{"formula": "Ti4NbCo3", "sg": "Pmmm", "xc": "r²SCAN", "real dielectric function ε1(633 nm)": 2.8, "imaginary permittivity ε″ at 633 nm": 29}
{"formula": "rhombohedral perovskite lanthanum aluminium oxide", "case": "(Ca_La–Va_Al) defect complex", "xc": "HSE06", "remark": "a level of Ca_La–v_Al may be missing", "total magnetic moment in charge state -4 [μB]": 0}
{"formula": "CaK2Sb2Yb", "sg": "#115", "xc": "r2SCAN+rVV10", "energy above the hull (EAH) [meV/atom]": 18, "E_coh [eV/atom]": 2.92, "mass per unit volume [g/cm^3]": 3.90, "formation energy with SOC [eV/atom]": -0.928}
{"formula": "GaIn3Sr2Zn4", "sg": "#115", "xc": "r²SCAN", "zinc 3d occupation number per atom": 10, "centroid of the occupied Zn 3d PDOS (EF = 0) [eV]": -7.45, "indium 5s occupation number per atom": 1.5, "centroid of the occupied In 5s PDOS (EF = 0) [eV]": -5.61, "indium 5p occupation number per atom": 3.1, "centroid of the occupied In 5p PDOS (EF = 0) [eV]": -2.25}
{"formula": "N3Cl (chlorine azide)", "sg": "#36", "case": "pressurized to 4 GPa", "xc": "rev-vdW-DF2", "calculated minimum direct band gap [eV]": 1.743}
{"formula": "Sr(H2PO2)2", "sg": "C2/c", "xc": "r2SCAN and r2SCAN+rVV10", "static dielectric constant": 5}
{"formula": "Mg3Ru", "sg": "#59", "xc": "r²SCAN", "electric field gradient (EFG) Vzz at ruthenium nuclei [×10²¹ V/m²]": -4.33, "(Vxx − Vyy)/Vzz at the Ru site": 0.32, "magnitude of CQ(Ru) [MHz]": 48.1, "max. NQR freq. (Ru) [MHz]": 14.2}
{"formula": "Au2GaGeLa", "sg": "#129", "xc": "r²SCAN", "ΔEf [eV/atom]": -0.7}
{"formula": "ML InSe contacted by ZrC(100)", "xc": "r2SCAN+rVV10", "work of adhesion W_adh for rigid separation [J/m2]": 0.552, "interfacial spacing [Å]": 2.971, "work function Φ of the contact [eV]": 4.124, "sheet-induced vacuum level shift [eV]": 0.085}
{"formula": "InY3", "sg": "#194", "xc": "r²SCAN", "electric field gradient (EFG) Vzz at yttrium nuclei [×10²¹ V/m²]": 0.90, "(Vxx − Vyy)/Vzz at the Y site": 0.62, "electric field gradient (EFG) Vzz at indium nuclei [×10²¹ V/m²]": 0.87, "(Vxx − Vyy)/Vzz at the In site": 0.00, "magnitude of CQ(In) [MHz]": 16.3, "max. NQR freq. (In) [MHz]": 2.71}
{"formula": "P6/mmm YSi2(10-10) on Pnnm CaCl2(010), fit 2", "xc": "r2SCAN+rVV10", "minimum interfacial distance [Å]": 2.82, "interface dipole potential [eV]": -0.274}
{"formula": "AgF6KMg2", "sg": "#123", "xc": "r²SCAN", "rigidity modulus [GPa]": 46, "Young modulus [GPa]": 118}
{"formula": "IrSe2 (iridium(IV) selenide)", "sg": "#136", "xc": "PET-MAD-S 1.6 (machine-learned potential)", "lowest zone-center optical phonon frequency (negative if imaginary) [cm^-1]": -74.04}
{"formula": "Rb3NdTb2S6", "sg": "C2/m", "xc": "r2SCAN+rVV10", "hole effective mass along b [m0]": 0.64, "m*h,a [m0]": 0.64, "hole effective mass mh* normal to the (001) plane [m0]": 4.1}
{"formula": "FeOCl-type titanium nitride iodide", "case": "Va_N", "xc": "r2SCAN+rVV10 with HSE06 band edges", "remark": "further charges may be stable", "number of unpaired electrons in the +3 charge state": 0.00, "number of unpaired electrons in the +2 charge state": 1, "number of unpaired electrons in the +1 charge state": 0.00}
{"formula": "TiSiO4 (titanium orthosilicate)", "sg": "#65", "case": "+4.5% shear deformation between [010] and [001]", "xc": "mBJ", "calculated minimum direct band gap [eV]": 2.150}
{"formula": "Ca5InMg2", "sg": "#55", "xc": "r²SCAN", "unscreened free-electron (Drude) plasma energy [eV]": 2.81, "lowest unscreened intraband plasma energy over electric-field directions [eV]": 2.59, "energy of the lowest plasmon mode [eV]": 9.72, "quasi-static Q_LSPR (−ε1/ε2) at 633 nm": 1.1, "percentage of solar radiation absorbed by an opaque slab [%]": 29, "visible light transmittance of a 10 nm film [%]": 48}
{"formula": "O7Rh2Sr3", "sg": "#60", "xc": "r²SCAN", "remark": "the magnetic order is undecided", "maximum local magnetic moment [μB]": 0.52, "saturation magnetization [T]": 0.15, "absolute value of the spin polarization at EF [%]": 100}
{"formula": "LiMgSbO4", "sg": "Imma", "xc": "r²SCAN", "energy above the hull (EAH) [meV/atom]": 22, "E_coh [eV/atom]": 4.62, "mass per unit volume [g/cm^3]": 4.55, "formation energy with SOC [eV/atom]": -2.163}
{"formula": "AlB2-type chromium diboride", "case": "Be_Cr, 1-in-8 replacement", "xc": "PBEsol", "remark": "doubtful", "D(E) averaged from about 0.4 eV below to about 0.4 eV above EF [states/eV per atom]": 0.607, "spin polarization P close to the Fermi level [%]": 11.70, "net spin magnetic moment per cell [μB]": 0.561, "largest local spin magnetic moment μ_spin [μB]": 1.051}
{"formula": "SbY2Zn", "sg": "#38", "xc": "r2SCAN+rVV10", "electric field gradient (EFG) Vzz at zinc nuclei [×10²¹ V/m²]": -2.97, "(Vxx − Vyy)/Vzz at the Zn site": 0.85, "magnitude of CQ(Zn) [MHz]": 8.77, "max. NQR freq. (Zn) [MHz]": 2.38, "electric field gradient (EFG) Vzz at antimony nuclei [×10²¹ V/m²]": -7.83, "(Vxx − Vyy)/Vzz at the Sb site": 0.41}
{"formula": "Ag4AuZn3", "sg": "#25", "xc": "r²SCAN", "N(EF) including spin-orbit coupling [per eV per atom]": 0.25}
{"formula": "BaSiP2", "sg": "C2/c", "xc": "derived from AMSET without the carriers' screening of phonons (r2SCAN's bands fitted to HSE06's, with spin-orbit coupling), and from the phonons' Boltzmann equation (r2SCAN)", "figure of merit zT at 600 K and optimal hole doping, with κl scaled from its 300 K value": 0.362}
{"formula": "Br7In4", "sg": "#166", "xc": "r2SCAN+rVV10", "density-of-states mass of conduction electrons [m0]": 0.65, "conduction band effective density of states Nc at 300 K [per cm³]": 1.3e+19, "splitting between the lowest and second-lowest conduction bands [eV]": 0.05, "hole eff. mass [m0]": 3.7, "valence band DOS mass [m0]": 7.0, "valence-band effective DOS at 300 K [per cm³]": 4.6e+20}
{"formula": "Cd31FeO16Te16", "sg": "#5", "xc": "r²SCAN", "rigidity modulus [GPa]": 15, "Young modulus [GPa]": 42}
{"formula": "CuMnSc2Si4", "sg": "#38", "case": "-2.4% biaxial strain parallel to (001)", "xc": "r²SCAN", "calculated electronic band gap [eV]": 0.0}
{"formula": "HgP2", "sg": "R3m", "xc": "r2SCAN+rVV10", "energy above the hull (EAH) [meV/atom]": 41, "E_coh [eV/atom]": 2.57, "mass per unit volume [g/cm^3]": 6.40, "formation energy with SOC [eV/atom]": 0.058}
{"formula": "MgSiZn", "sg": "#62", "xc": "r²SCAN", "ρ × λ (worst axis) [×10⁻¹⁶ Ω m²]": 34.6}
{"formula": "Ba5O9Pt2", "sg": "#150", "case": "K_Ba, Wyckoff 2d, x = 1/3, y = 2/3, z = 0.25", "xc": "r2SCAN with HSE06 band edges", "remark": "further charges may be stable", "number of unpaired electrons in the 0 charge state": 1, "number of unpaired electrons in the -1 charge state": 0.00}
{"formula": "Ag3AsO4", "sg": "P-43n", "xc": "HSE06", "calculated minimum direct energy gap [eV]": 1.45, "mass per unit volume [g/cm^3]": 6.48, "E_compound − E_competing phases [meV/atom]": -90, "experiment": "band gap 1.55 eV (powder, diffuse reflectance), density 6.657 g/cm³ (298 K)"}
{"formula": "Ce2CuS4", "sg": "#11", "xc": "r²SCAN", "current spin polarisation P [%]": 1}
{"formula": "MgCdTe2", "sg": "P-4m2", "case": "(112) surface, ending in MgCdTe2 over MgCdTe2, from the bulk band edges", "xc": "HSE06", "CBM depth below vacuum [eV]": 3.7}